crystal, space group, system, experimental value, functional, remark, result
monoclinic Al2Si2O7, #15, for T = 600 K, -, r²SCAN, -, intragranular κ_lat along the a axis (grain size 100 nm) 6.2 W m-1 K-1; lattice thermal conductivity along the b axis within a single 100 nm grain 6.4 W m-1 K-1; phonon thermal conductivity in the c direction inside one 100 nm grain 7.0 W m-1 K-1
cubic HgCd3Te4 (mercury cadmium telluride), #215, -, -, r2SCAN+rVV10, -, specific heat capacity at 300 K 0.186 J/g·K
tetragonal GdCuOSe (100) surface, #129, 7.8 Å thick film, -, GGA-PBEsol, -, mean nearest-neighbour (NN) spacing 2.263 Å; film thickness (nucleus to nucleus) 5.957 Å; minimum atomic pair distance r_min 2.117 Å
hexagonal CaCu5 intermetallic, #191, (30-31) face, -, r²SCAN, -, vacuum work function 3.7 eV
Na2CdSnO4, P2/m, -, -, r²SCAN, -, formation energy relative to the convex hull 28 meV per atom; atomization energy per atom 3.96 eV per atom; theoretical density 5.67 g cm⁻³; E_form (SOC) -1.726 eV per atom
tetragonal LiNd2Si2 (lithium neodymium silicide), #127, -, -, r²SCAN, -, "ωp 1.97 eV; vF,rms 2.67 ×10⁵ m/s; figure of merit ρ0λ 39.6 ×10⁻¹⁶ Ω m²; minimum plasma energy ħω_p 1.97 eV; ωp,max 1.98 eV; ρλ product along the best axis 37.4 ×10⁻¹⁶ Ω m²"
a-GeO2, -, O-site P (P_O), -, HSE, this method missed its lab check; a learned potential made the glass; only 2 of 6 sites gave a value, "σ of the vertical level E − EV over sites, q = +1 → 0 0.13 eV"
Sr6YRh(BO3)6, R-3, -, -, r²SCAN, -, highest infrared-active longitudinal optical mode frequency 1349 cm^-1
trigonal Pt2InS3 (platinum indium sulfide), #164, -, -, r²SCAN, -, partial DOS of Pt 5d states at EF per eV and Pt atom 0.23; partial DOS of In 5s states at EF per eV and In atom 0.13; partial DOS of In 5p states at EF per eV and In atom 0.29; partial DOS of S 3p states at EF per eV and S atom 0.16
Au7Cu2, P-62m, -, -, BEEF-vdW, doubtful, "near-Fermi-level density of states (DOS, window half-width ≈ 0.4 eV) 0.319 states/eV per atom"
orthorhombic Sr3WN4 (strontium tungsten nitride), #31, W vacancy (V_W), -, r2SCAN with HSE06 band edges, -, number of unpaired electrons in the -3 charge state 1
orthorhombic BaAu2SnS4 (barium gold tin sulfide), #20, -, "density = 6.34 g/cm³ (orthorhombic, calculated from lattice parameters)", r2SCAN+rVV10, -, formation energy relative to the convex hull 0.0 meV per atom; atomization energy per atom 4.09 eV per atom; theoretical density 6.40 g cm⁻³; E_form (SOC) -0.881 eV per atom
hexagonal Y2CuGeBi, #194, -, -, r²SCAN, -, theoretical Eg^SOC 0.00 eV
V2Mo5, C2/m, -, -, r²SCAN, -, stiffness matrix element C46 -1.0 GPa
ScCo, Pm-3m, -, volume = 15.55 Å³/atom (diffraction), r²SCAN, -, volume 15 Å³ per atom
orthorhombic Cd2ZnS3 (cadmium zinc sulfide), #44, -, -, HSE, -, theoretical energy gap 2.4 eV
Pu4Cl5F4, I4/m, -, -, r2SCAN+U, -, mean Pu Bader volume 20.6 Å³; mean Cl Bader volume 24.7 Å³; mean F Bader volume 13.2 Å³
tetragonal Ba3IrO6 (barium iridium oxide), #128, -, -, r²SCAN, has imaginary modes; without LO-TO splitting, highest Γ-point phonon frequency 733 cm^-1
BaLaCuS3, Pnma, -, -, r2SCAN+rVV10, -, mean Ba Bader volume 27.3 Å³; mean La Bader volume 20.7 Å³; mean Cu Bader volume 13.5 Å³; mean S Bader volume 31.4 Å³
Cr/CdS(10-10) Schottky contact, -, -, -, r2SCAN with HSE06 band edges, this method failed a lab check: a barrier's change between two contacts on one III–V crystal; this method failed a lab check: a barrier's change between two nitrides or other such compounds on Si or Ge, n-type barrier height 0.00278 eV; p-type barrier height 2.16 eV
orthorhombic Li4Ba2SrAs4 (lithium barium strontium arsenide), #71, -, -, r²SCAN, -, stiffness matrix element C11 90.7 GPa; stiffness matrix element C12 25.2 GPa; stiffness matrix element C13 27.6 GPa; stiffness matrix element C22 69.3 GPa; stiffness matrix element C23 13.5 GPa; stiffness matrix element C33 89.2 GPa
rhombohedral Cs4La3USe8 (cesium lanthanum uranium selenide), #166, -, -, r2SCAN+rVV10, -, volume 35 Å³ per atom
rhombohedral Rb3Ag3Sb2 (rubidium silver antimonide), #166, -, -, r2SCAN+rVV10, -, magnetization M 0.0 μ_B/atom
AuIn2S, R-3m, -, -, r²SCAN, -, hyperbolic spectral bandwidth Δ(ħω) 0.00 eV; average interband dielectric loss factor ε″ over the 800–2500 nm band 31
Ag6TaVSe8, P-4m2, -, -, r2SCAN+rVV10, -, formation energy relative to the convex hull 44 meV per atom; atomization energy per atom 3.75 eV per atom; theoretical density 5.48 g cm⁻³; E_form (SOC) -0.377 eV per atom
monoclinic Nb2S (niobium sulfide), #12, (001) face, -, r2SCAN+D4, -, vacuum work function 3.6 eV
monoclinic CaLa3Y2Se6 (calcium lanthanum yttrium selenide), #12, -, -, r2SCAN+rVV10, -, partial DOS of Ca 3d states at EF per eV and Ca atom 0.21; partial DOS of La 5d states at EF per eV and La atom 0.89; partial DOS of La 4f states at EF per eV and La atom 0.19; partial DOS of Y 4d states at EF per eV and Y atom 0.66; partial DOS of Se 4p states at EF per eV and Se atom 0.064
diamond (C), -, B-O pair (B_C–O_C), -, HSE, shallow levels aren't counted, highest charge state in which the defect is stable 1 e; lowest stable charge state -2 e
hexagonal La3AgGeS7, #173, for T = 600 K, -, r²SCAN, -, cutoff frequency for 50% of the phonon heat transport in 100 nm grains 44 cm^-1; cutoff frequency for 90% of the phonon heat transport in 100 nm grains 97 cm^-1
cubic CaTmS2 (calcium thulium sulfide), #227, -, -, "r2SCAN, for the best-conducting or the mean polarisation", -, first plasmon energy Ep (best-conducting or mean polarisation) 2.26 eV
orthorhombic Fe, #63, -, "Fe (Im-3m): plasma energy = 3.94 eV (from infrared Drude fit, optical)", r²SCAN, -, "ωp 7.18 eV; vF,rms 5.64 ×10⁵ m/s; figure of merit ρ0λ 6.65 ×10⁻¹⁶ Ω m²; minimum plasma energy ħω_p 7.02 eV; ωp,max 7.31 eV; ρλ product along the best axis 6.52 ×10⁻¹⁶ Ω m²"
monoclinic Ba3As14 (barium arsenide), #14, "As-site O (O_As), Wyckoff position 4e at (0.39, 0.56, 0.82)", -, HSE, further charges may be stable, (+/−) charge transition level above the VBM 0.92 eV; (+/−) charge transition level below the CBM 0.84 eV